Crystal, Symmetry, Case, Method, Bulk modulus B0 [GPa], experiment
Pb2ZnTe3, #164, -, PET-OMAD-S (machine-learned potential), 45, -
RhPtNiAl3, P4mm, -, PBEsol, 195, -
YScGaN3, #156, -, PET-OMat-S+D3(BJ) (machine-learned potential), 183, -
face-centered cubic cobalt, -, -, PBE, 215, bulk modulus = 182 GPa (300 K)
Mg2HgAs2, #156, -, r2SCAN+rVV10, 61, -
BaGdTh2As4, R-3m, -, r2SCAN+rVV10, 77, -
CoCu2Al, #123, -, PET-OMAD-S (machine-learned potential), 166, -
gamma''-NbNi3, I4/mmm, -, PBEsol, 233, -
LiSiBO4, #82, -, r2SCAN, 102, -
B3 beryllium selenide, -, -, PBEsol, 80, bulk modulus = 92.2 GPa
MoSiAs, #129, -, PBEsol, 178, -
rock-salt sodium chloride, -, -, PBE, 24, "bulk modulus = 25 GPa (rocksalt, adiabatic)"
ordered W0.625Mo0.375, #155, -, r2SCAN, 297, -
alpha-calcium fluoride, -, -, PBE, 79, bulk modulus = 82.71 GPa (single crystal)
BaFe2P2, I4/mmm, -, PBEsol, 100, -
fluorite cadmium fluoride, #225, at 5 gigapascals, PET-OMAD-S (machine-learned potential), 135, "CdF2 (fluorite, Fm-3m) at ambient pressure: bulk modulus = 105.4 GPa (295 K, adiabatic, ultrasonic pulse)"
LiMgPtSn, #216, -, r2SCAN, 99, -
Ca3IrPd2In3, #189, spin-paired calculation, r2SCAN, 76, -
LaRuC, #129, -, r2SCAN, 65, -
wurtzite BeO, P63mc, -, PBEsol, 217, bulk modulus = 240 GPa
Ni2Si, I4/mmm, -, PBEsol, 185, "Ni2Si (orthorhombic Pbnm, Pnma): bulk modulus = 147 GPa (x-ray diffraction)"
Mg2AgAu4Pb, #194, -, r2SCAN, 83, -
rock-salt BaSe, Fm-3m, -, PBE, 36, bulk modulus = 36 GPa (rock-salt)
hafnium, #225, -, PBE, 103, "Hf (hcp, P63/mmc): bulk modulus = 109 GPa"